Computed values

According to r2SCAN+U and HSE06, Mn1 O2 Zn1 [Pna21, #33] (remark: signs depend on the cell's orientation) has a piezoelectric polarisation per unit strain, e15 of 0.44 C m⁻², a piezoelectric polarisation per unit strain, e24 of 0.44 C m⁻², a piezoelectric polarisation per unit strain, e31 of 0.58 C m⁻², a piezoelectric polarisation per unit strain, e32 of 0.62 C m⁻² and a piezoelectric polarisation per unit strain, e33 of -1.17 C m⁻².

According to r2SCAN+rVV10, the Pm-3m MgAu (110)/P63/mmc Zr2N2S (0001) interface has a shortest interfacial contact distance of 2.15 Å and an interface dipole barrier of -0.11 eV.

At the PET-OMat-S (machine-learned potential) level, Ta7Mo [Cmmm] (-0.8% biaxial strain in the (010) plane) shows a softest optical mode frequency at q = 0 (negative if unstable) of 87.55 1/cm.

According to r2SCAN with HSE06 band edges, the point defect F_{O} in O8 Sr1 Te3 [P42/m, #84] (8k site at (0.19, 0.59, 0.19), growth conditions most favorable to the defect) has a formation energy (E_F = E_g/2) of 0.55 eV.

When MnCO3 (R-3c) is measured, the volume is 10.29 Å³/atom (295 K, diffraction). According to r2SCAN0, rhodochrosite (MnCO3) [R-3c] has an atomic volume of 10.2 Å3/atom.

At the HSE level, Cl1 Mn1 S2 Sb1 [Pnma, #62] shows a calculated lowest direct bandgap of 2.67 eV and a calculated electronic band gap E_g with SOC included of 2.45 eV.

According to r2SCAN+rVV10, Al1 As1 S1 Si1 [P3m1, #156] (300 K) has a lattice thermal conductivity (k_L) of 33 W m⁻¹ K⁻¹, an isotopically pure κ_ph of 33 W m⁻¹ K⁻¹, a lattice thermal conductivity including grain-boundary scattering (100 nm grains) of 13 W m⁻¹ K⁻¹, a lattice thermal diffusivity of 21 mm²/s, a C_V/V of 1.56 MJ/(m³ K) and a heat-capacity-weighted anharmonic phonon linewidth as a percentage of frequency of 0.51.

According to r²SCAN, Nb1 Ni1 Pt1 V1 [Pmmm, #47] has a Re ε_r at 633 nm wavelength of -12 and an imaginary relative permittivity (2nk) at 633 nm of 30.

At the r2SCAN+rVV10 level, Ag1 Br6 Cs1 Sn1 [P312, #149] shows a Cs-site V_zz of -5.65 ×10²¹ V/m², a cesium electric field gradient (EFG) asymmetry parameter of 0.00, an absolute value of eQV_zz/h at the cesium nucleus of 0.468 MHz, a highest ν_NQR(Cs) of 0.100 MHz, an Ag-site V_zz of 1.58 ×10²¹ V/m² and a silver electric field gradient (EFG) asymmetry parameter of 0.00.

According to r2SCAN+U, Cr1 Ga2 O8 Sb1 [Cmmm, #65] has a modulus of rigidity of 112 GPa, a Young's modulus of 288 GPa, a Poisson ratio of 0.28, a density of 6.00 g cm⁻³, a modulus of hydrostatic compression of 216 GPa and a universal anisotropy of 1.2.

At the r2SCAN shifted to the HSE06 gap level, H4 K2 Li1 Rb1 [Cmcm, #63] shows a direct optical absorption onset E_onset at 1 μm⁻¹ of 4.40 eV, a calculated offset of the absorption onset above the band gap of 0.06 eV, a direct optical absorption onset E_onset at 10 μm⁻¹ of 4.81 eV, an absorption coefficient at 589 nm from direct transitions of 0.00 per μm and an ideal solar cell efficiency for a 0.5 μm thick absorber with direct absorption only of 0.0 %.

At the r²SCAN level, Al1 Mn5 Zr1 [Pnma, #62] shows a first-neighbor distance r(Mn–Mn) of 2.42 Å, a shortest Mn–Al distance of 2.60 Å and a shortest Zr–Mn distance of 2.90 Å.

At the r2SCAN+rVV10 level, the Pm-3m CoAl (110)/Pm-3m SrTiO3 (110) interface (remark: this method failed a lab check: work of separation) shows a work per unit area to separate the interface into two free surfaces of 1.26 J/m2.

At the r²SCAN level, Au2 N3 Ta2 Ti2 [R-3m, #166] shows a calculated energy gap of 0.00 eV.

At the r2SCAN+rVV10 level, C14H12CuN4O4 [C2/c, #15] shows a K/G of 2.14, a P-wave velocity V_P of 4.41 km/s, a transverse speed of sound of 2.36 km/s, a mean acoustic wave velocity of 2.64 km/s, a θ_D of 368 K and a κ_min of 1.1 W m⁻¹ K⁻¹.

According to r2SCAN+rVV10, amorphous Si58B42 oxynitride with 36% N (remark: a learned potential made the glass) has a harmonic lattice specific heat C_V at 500 K of 1.06 kJ/(kg K) and a harmonic lattice specific heat C_V at 600 K of 1.14 kJ/(kg K).

According to r2SCAN+rVV10, Ba1 Sb1 [P-6m2, #187] (300 K) has an upper cut-off frequency enclosing 50% of the integrated spectral thermal conductivity κ(ω) of 40 1/cm and an upper cut-off frequency enclosing 90% of the integrated spectral thermal conductivity κ(ω) of 84 1/cm.

At the HSE level, N2 O11 Zr7 [P1, #1] shows a high-frequency dielectric constant ε_∞ of 5.14, a refractive index of 2.27, a Δn of 0.020, a below-bandgap Fresnel reflectance of 0.150 and an optical polarizability of 32.5 Å³ per formula unit.

According to r2SCAN+rVV10, Bi2 Mg2 Pu1 [P-3m1, #164] has a magnitude of the spin contribution to the plutonium magnetic moment in the presence of SOC of 5.31 μB and a total spin magnetic moment with spin-orbit coupling of 5.87 μB per formula unit.

At the DFT-LDA level, ZnHg3Te4 [Amm2] shows a softest optical mode frequency at q = 0 (negative if unstable) of 16.14 1/cm.

As measured, bulk In1 Pt2 U2 (P42/mnm) has a band gap of 0 eV (metallic, no gap). At the GGA-PBEsol level, In1 Pt2 U2(100) surface [P42/mnm, #136] (11.1 Å thick) shows a calculated energy gap of 0.00 eV.

At the GGA-PBEsol level, Pt4 S7 Te1 [R3m, #160] shows a softest optical mode frequency at q = 0 (negative if unstable) of 78.84 1/cm.

At the HSE level, the point defect Co_{Ga} in tetragonal AgGaS2 shows a (-1/0) thermodynamic transition level above the valence band edge of 0.30 eV and a (-1/0) thermodynamic transition level below the conduction band edge of 1.98 eV.

At the GGA-PBEsol level, Co4 Cu1 Hg3 S8 [R-3m, #166] shows an atomic volume of 17.0 Å3/atom.

According to r2SCAN+rVV10, Ba4PtSeBr2 [P2/m] has a net spin moment of 0.20 μB per atom.

According to GGA-PBEsol, K2 Pb2 Se4 Sr1 [C2/m, #12] has a G_Hill of 8.53 GPa, an isotropic Young's modulus in the Voigt–Reuss–Hill (VRH) scheme of 22.32 GPa, a Poisson's ratio from the Hill-averaged bulk and shear moduli of 0.308, a polycrystalline longitudinal elastic wave velocity v_l of 2.443 km/s and a polycrystalline transverse sound velocity of 1.287 km/s.

According to HSE06 + SOC, hole-type charge carriers in B6 Ba1 [Pm-3m, #221] has a thermoelectric power at 300 K and a carrier density of 1e+18 cm⁻³ of 494 uV/K, a thermoelectric power at 300 K and a carrier density of 1e+19 cm⁻³ of 299 uV/K, a thermoelectric power at 300 K and a carrier density of 1e+20 cm⁻³ of 128 uV/K and a thermoelectric power at 300 K and a carrier density of 1e+21 cm⁻³ of 45 uV/K.

According to r²SCAN, Ge1 Rh5 Sc2 [Pbam, #55] has a DOS at E_F of 0.57 per eV per atom.

At the r2SCAN+rVV10 level, CuMn2InTe4 [I-42m] shows a net spin moment of 0.00 μB per atom.

At the r²SCAN level, Ba1 Ga2 O7 Sb2 [R32, #155] shows a powder SHG coefficient of 2.02 pm/V, a d_max for E(2ω) ∥ E(ω) of 2.93 pm/V and a nonlinear optical Miller delta δ_M of 0.152 pm/V.

At the r2SCAN with HSE06 band edges level, amorphous Al2O3 with a largely disordered Zr3Zn overlayer, with 7 O/nm² at the interface (remark: a learned potential made the glass; doubtful) shows a p-type barrier height of 4.88 eV.

According to r2SCAN+rVV10, Sb1 Sr1 [P-62m, #189] (300 K) has a lattice thermal conductivity κ_L of an individual 100 nm crystallite along the a axis of 1.8 W m⁻¹ K⁻¹, a lattice thermal conductivity along the b axis within a single 100 nm grain of 1.8 W m⁻¹ K⁻¹ and a grain-interior phonon thermal conductivity parallel to c at 100 nm grain size of 2.2 W m⁻¹ K⁻¹.